SrB₅O₇F₃ (No. 36)
functional: r²SCAN
r2SCAN-calculated gap in the absence of spin-orbit effects: 7.41 eV

KCu2MoBr8 (P-1)
functional: r2SCAN+U+rVV10
convex hull distance ΔE_hull: 43 meV atom⁻¹
crystal density: 4.22 g/cm^3

pyrite copper ditelluride
functional: HSE
calculated VBM–CBM gap: 0.00 eV
measured: band gap = 0 eV (a metal, no gap)

SrLa2Te4 (Cmcm)
functional: HSE
clamped-ion dielectric permittivity ε(∞): 6.98
index of refraction (n): 2.64
linear birefringence: 0.053
below-bandgap Fresnel reflectance: 0.203
electronic polarizability: 42.4 Å³ per formula unit

alpha-lithium amide
functional: r2SCAN+D4
calculated VBM–CBM gap: 3.94 eV

NaLuAs₂O₇ (No. 5)
functional: r²SCAN
lowest q = 0 optical phonon frequency ν_opt (minus sign if imaginary): 19.82 cm^-1
one-third of the trace of the high-frequency dielectric tensor: 2.957
directionally averaged long-wavelength refractive index: 1.720

Tl₂NiO₄ (No. 46)
functional: r2SCAN+U
average partial charge on thallium by Bader partitioning: 1.56 e
average partial charge on nickel by Bader partitioning: 1.35 e
average partial charge on oxygen by Bader partitioning: -1.12 e

BN (110) (F4̄3m)/MgF₂ (100) (P4₂/mnm) interface
functional: r2SCAN+rVV10
ideal work of separation: 0.616 J/m2
minimum atom–atom distance between film and substrate: 1.51 Å
interface dipole potential step ΔV: 1.71 eV

cuprite copper(I) oxide, Tiᵢ migration, doubly positive
functional: HSE
remark: At the lowest form or the saddle a carrier is only weakly bound, and spreads over much of the supercell; The lowest form's or the saddle's largest moves, in the smaller cell and then in HSE06, add up to over 0.8 Å, so HSE06's value is less sure; At the highest saddle the closed shell isn't the lowest electronic state
migration barrier in all three dimensions: 1.13 eV

La₂BCl (No. 166)
functional: GGA-PBEsol
formation energy from the elements: -0.85 eV per atom

Ca₂LaZn₄ (No. 71)
functional: r²SCAN
elastic constant C11: 42.7 GPa
elastic constant C12: 34.9 GPa
elastic constant C13: 30.6 GPa
elastic constant C22: 82.6 GPa
elastic constant C23: 30.9 GPa
elastic constant C33: 62.8 GPa

V₃Pd₂₂In₇ (No. 69)
functional: r²SCAN
K_0: 158 GPa